[SevenNet-l3i5 (machine-learned potential)] Al3P2As [Immm]: formation enthalpy = -0.31 eV/atom
[rVV10] ErPt3 [Pm-3m]: formation enthalpy = -1.05 eV/atom; vs observed: formation enthalpy = -374.4 kJ/mol (powder, direct synthesis calorimetry)
[r²SCAN] Ti0.5V0.5Al3 [I4/mmm, #139], random-alloy phase: formation enthalpy = -0.38 eV/atom
[MACE-MPA-0 (a learned potential that was trained on PBE), at its own relaxed structure and not DFT's] o-BH4Li: formation enthalpy = -0.34 eV/atom; vs observed: formation enthalpy = -186.6 kJ/mol (298 K)
[r²SCAN+rVV10] C7CsGaSb2 [C2/m, #12]: formation enthalpy = -0.12 eV/atom
[r²SCAN] Sr2ScWS3O3 [Cm]: formation enthalpy = -2.37 eV/atom
[WC] Cd4Se3Te [Pmm2] (remark: doubtful: it includes the strain energy of another functional's geometry): formation enthalpy = -0.50 eV/atom
[r²SCAN+rVV10] Ag3InSb4Sr2 [P-4m2, #115]: formation enthalpy = -0.44 eV/atom
[r²SCAN] Pt3Si [I4/mcm, #140]: formation enthalpy = -0.49 eV/atom; vs observed: Pt3Si (phase not stated): formation enthalpy = -211 kJ/mol (298 K)
[r²SCAN] Au11BaPt [C2/m, #12]: formation enthalpy = -0.23 eV/atom
[HSE] BaHf4N6 [Cmcm, #63]: formation enthalpy = -1.59 eV/atom
[GGA-PBEsol] Al3Co4Ta [I4/mmm, #139]: formation enthalpy = -0.55 eV/atom